Simulation summary

compound & symmetry & case & theory & remark & result & measured \\
\hline
Co4Pt5 & I4/mmm & - & r²SCAN & - & percent change of axes for 1 percent of volume (a) 0.31; percent change of axes for 1 percent of volume (c) 0.38 & - \\
ZrNbCu$_2$Ge$_4$ & P4mm & - & r²SCAN & - & energy of formation -0.40 eV per atom & - \\
orthorhombic MnAl$_6$(001) & - & terminated by half a layer of Al over Al & r²SCAN & - & work function 4.15 eV & - \\
MgBeSe2 & Cm & at 300 K & r²SCAN & - & lattice thermal conductivity within one 100 nm grain (a) 7.5 W/(m K); lattice thermal conductivity within one 100 nm grain (b) 12 W/(m K); lattice thermal conductivity within one 100 nm grain (c) 7.8 W/(m K) & - \\
Pmmn CuTe(001) on I41/a BaWO4(001) & - & - & r2SCAN+rVV10 with HSE06 band edges & this method failed a lab check: a barrier's change between two metals on one substrate & electron barrier 2.96 eV; hole barrier 3.26 eV & - \\
Ni$_2$P & Pnma & - & r²SCAN & - & volume 11.0 Å³ per atom & Ni2P (P-62m): volume = 11.17 Å³/atom (diffraction) \\
MgZnO$_2$ & P3m1 & superlattice with 1/1 periodicity & optB86b-vdW & - & volume 12.0 Å³ per atom & - \\
AgSbTe & C2/c & - & r²SCAN & doubtful: two programs disagree under PBEsol & lattice constant a 12.04 Å; lattice constant b 4.728 Å; lattice constant c 12.78 Å; mean distance from the Ag site to its 6 nearest neighbours 2.987 Å & - \\
KLiBeS$_2$ & I$\bar{4}$m2 & - & r2SCAN shifted to the HSE06 gap & - & refractive index at long wavelengths 2.01; electronic permittivity 4.03; refractive index at 589 nm 2.06; birefringence at long wavelengths 0.036; birefringence at 589 nm 0.041; Abbe number 27 & - \\
Cu$_2$NiCo & P4/mmm & - & LDA & - & density of states within about 0.4 eV of the Fermi level 1.339 states/eV per atom; spin polarisation near the Fermi level -68.22 %; largest spin moment on one atom 1.473 μB & - \\
ZrSnS$_4$ & Pmn2$_1$ & - & r2SCAN+rVV10 & - & electron mass (along b) 0.27 m_e; electron mass (along a) 0.52 m_e; electron mass (along c) 21 m_e & - \\
CrAl$_{12}$ & Im$\bar{3}$ & - & AM05 & - & volume 15.9 Å³ per atom & - \\